DD-RSH-CAM run on MgGeO3 ilmenite finished: computed direct band gap = 7.971 eV [experimental value: MgGeO3 (Pbca): optical gap = 5.68 eV (polycrystal, 295 K, diffuse reflectance)]
r²SCANh run on Ga3AlBP5 [R3m], -1.5% uniaxial strain along [11-20] finished: computed direct band gap = 1.535 eV, strain energy per atom = 2.046 meV/atom, tension-positive uniaxial stress = -2.375 GPa
HSE run on Rb2TeO3 [P321], -1.5% biaxial strain in the (0001) plane finished: computed direct band gap = 4.962 eV, strain energy per atom = 1.826 meV/atom, mean in-plane stress σ_∥ (positive = tensile) = -0.841 GPa
B3PW91 run on MgZn2SSe2 [Imm2] finished: computed direct band gap = 3.117 eV
r²SCAN+D3(BJ)-ATM+SOC run on C6Br6 [P21/c], +1.5% biaxial strain in the (100) plane, other dimensions held finished: computed direct band gap = 2.811 eV
GW (G0W0@PBE) run on HgCl2 [Pnma], +4.5% biaxial strain in the (100) plane finished: computed direct band gap = 5.431 eV [experimental value: unstrained HgCl2 (Pnma): band gap = 4.4 eV]
HSEsol+SOC run on GaAl3P2Sb2 [Cm] finished: computed direct band gap = 1.333 eV, orientationally averaged effective hole mass (harmonic average) = 0.225 m0
HSE run on Mg3NBi [Pm-3m], at 15 GPa finished: computed direct band gap = 1.622 eV
HSE run on YScIn2N4 [I-4m2], +4.5% biaxial strain in the (001) plane, other dimensions held finished: computed direct band gap = 1.942 eV
r²SCAN+SOC run on Pt4S3Se3Te2 [Cm], sheet, 1 layer (remark: doubtful: the gap is so narrow that the bands may be crossed or inverted) finished: computed direct band gap = 0.474 eV
GAM run on C6H8N2O2 [P21/c], at 1 GPa finished: computed direct band gap = 2.337 eV
HISS+SOC run on Na2HfWO6 [R-3] finished: computed direct band gap = 4.574 eV, polycrystalline shear modulus in the Voigt-Reuss-Hill approximation = 61.60 GPa, VRH Young's modulus = 162.1 GPa, elastic stiffness c11 = 273.7 GPa, elastic stiffness c12 = 74.50 GPa, elastic stiffness c13 = 92.45 GPa
HSE run on AgAlPbS4 [C2] finished: computed direct band gap = 1.077 eV
HSE run on Rb2Na2SeTe [P4mm], on the lattice of Cs2Na2SeTe finished: computed direct band gap = 2.485 eV
GGA-PBEsol run on In2AlGaSe4 [P1], +1.6% biaxial strain in the (001) plane, other dimensions held finished: computed direct band gap = 0.861 eV
HSE run on BaCu2O2 [I41/amd], +2% uniaxial strain along [001] finished: computed direct band gap = 2.894 eV, strain energy per atom = 1.844 meV/atom, tension-positive uniaxial stress = 1.719 GPa
B1WC run on CuScO2 [Pna21], on the lattice of CuGaO2 finished: computed direct band gap = 2.710 eV [experimental value: unstrained CuScO2 (3-layer polytype, R-3m): optical gap = 3.88 eV (powder, UV-vis absorption spectra)]
r²SCAN0 run on LiC2O2 [C2/m] finished: computed direct band gap = 5.090 eV
HSE run on HfV2WO10 [P4] finished: computed direct band gap = 2.629 eV
r²SCAN run on Sr2Ca4SeTe5 [C2/m], -2% uniaxial strain along [010] finished: computed direct band gap = 2.640 eV
GGA-PBEsol run on Ti2NbVO8F2 [Cm], on the lattice of Zr2NbVO8F2 finished: computed direct band gap = 2.372 eV
mBEEF run on Na2InBiI6 [R3], +1% biaxial strain in the (0001) plane finished: computed direct band gap = 1.978 eV
PBE0 run on In3Al2Sb3As2 [Cm] finished: computed direct band gap = 1.382 eV
revM11 run on Ga6P5Sb [P3m1] finished: computed direct band gap = 4.692 eV